First-principles data

Measurements on BaS (Fm-3m) find a volume of 32.58 Å³/atom (diffraction). According to revPBE, rocksalt barium sulphide in Fm3̄m, #225 has a volume of 34.3 Å³/atom.

At the r2SCAN level, Chevrel phase CaMo₆S₈ shows a volume of 18.6 Å³/atom.

According to r2SCAN, LiRh₈ in P3̄m1, #164 (no spin) has a volume of 13.7 Å³/atom.

At the PET-OMAD-S (machine-learned potential) level, B3 beryllium sulphide shows a volume of 14.2 Å³/atom.

According to r2SCAN, Ca₂P₂S₆ in P2₁/c, #14 has a volume of 22.2 Å³/atom.

When LiBO2 (P21/c) is measured, the volume is 9.26 Å³/atom (diffraction). At the r2SCAN level, LiBO₂ (lithium metaborate) in Cmc2₁, #36 shows a volume of 9.5 Å³/atom.

In experiments on unstrained RuAl (Pm-3m), the volume is 13.39 Å³/atom (diffraction). At the PBEsol level, CsCl-type ruthenium aluminide (+2.4% biaxial strain in the (001) plane) shows a volume of 13.5 Å³/atom.

According to LDA, ordered AlP₀.₅As₀.₅ in P4̄m2, #115 (+3% biaxial strain in the (001) plane) has a volume of 21.7 Å³/atom.

Experiment gives Li2CaSiO4 (I-42m) a volume of 10.33 Å³/atom (diffraction). According to HSEsol, Li2CaSiO4 in I-42m has a volume of 10.0 Å³/atom.

According to PBEsol, InB₃N₄ in P4̄3m, #215 (+0.75% biaxial strain in the (001) plane) has a volume of 8.0 Å³/atom.

According to r²SCAN+rVV10, BaPb₂I₆ in P6̄2m, #189 has a volume of 38.2 Å³/atom.

According to r²SCAN+rVV10, Sc₂H₃Cl₂ in R3̄m, #166 has a volume of 13.1 Å³/atom.

According to LDA, L21 HfNi₂Al has a volume of 13.3 Å³/atom.

According to r2SCAN, LaNiIr4 in P-6m2 has a volume of 17.1 Å³/atom.

At the r²SCAN+rVV10 level, HfZr2Se2S4 in P-3m1 shows a volume of 23.6 Å³/atom.

According to r²SCAN+rVV10, Y3SbTe3 in R3m has a volume of 33.2 Å³/atom.

According to r²SCAN+rVV10, Cs₂InCl₅ in Pnma, #62 has a volume of 31.1 Å³/atom.

According to PBE, Au₂Se in Pn3̄m, #224 has a volume of 29.3 Å³/atom.

At the PBEsol level, RuFe in Cm, #8 (+1% biaxial strain in the (001) plane) (remark: doubtful) shows a volume of 11.9 Å³/atom.

Experiment gives ScBO3 (R-3c) at ambient pressure a volume of 9.93 Å³/atom (diffraction). At the PBEsol level, calcite-type scandium borate (at 1.5 GPa) shows a volume of 9.9 Å³/atom.

According to r2SCAN, Ca₄Zr₅Te₄O₂₆ in C2, #5 has a volume of 13.3 Å³/atom.

According to r²SCAN+U+rVV10, Hg3CrO2F6 in R-3m has a volume of 13.8 Å³/atom.

Experimentally, ICl3 (P-1) has a volume of 30.47 Å³/atom (diffraction). At the r²SCAN+rVV10 level, ICl₃ (iodine trichloride) in P1̄, #2 shows a volume of 29.5 Å³/atom.

Experimentally, unstrained GeTe (Fm-3m) has a volume of 27.16 Å³/atom (diffraction). According to PBE, rhombohedral germanium monotelluride (-1% uniaxial strain along [1-100]) has a volume of 29.2 Å³/atom.

At the r2SCAN level, CdPbP14 in Pnma shows a volume of 22.7 Å³/atom.

According to r2SCAN, TiNbC₂ in I4₁/amd, #141 has a volume of 10.7 Å³/atom.

According to r2SCAN, Zr₂B₂S in P6̄m2, #187 has a volume of 13.2 Å³/atom.

According to HSE06+D3, Hg₂HfCl₆ in C2/m, #12 has a volume of 29.3 Å³/atom.

According to r²SCAN+rVV10, Ti2Si2N5 in P-3m1 has a volume of 10.0 Å³/atom.

According to r²SCAN+D4, Ag3I2Cl in R3m has a volume of 28.2 Å³/atom.

According to r2SCAN, Rb2BaPuO6 in R-3 has a volume of 18.8 Å³/atom.

In the lab, ZnSe (F-43m) at ambient pressure shows a volume of 22.76 Å³/atom (diffraction). At the Stillinger-Weber (force field) level, zinc-blende ZnSe in F-43m (at 0.5 GPa) shows a volume of 22.6 Å³/atom.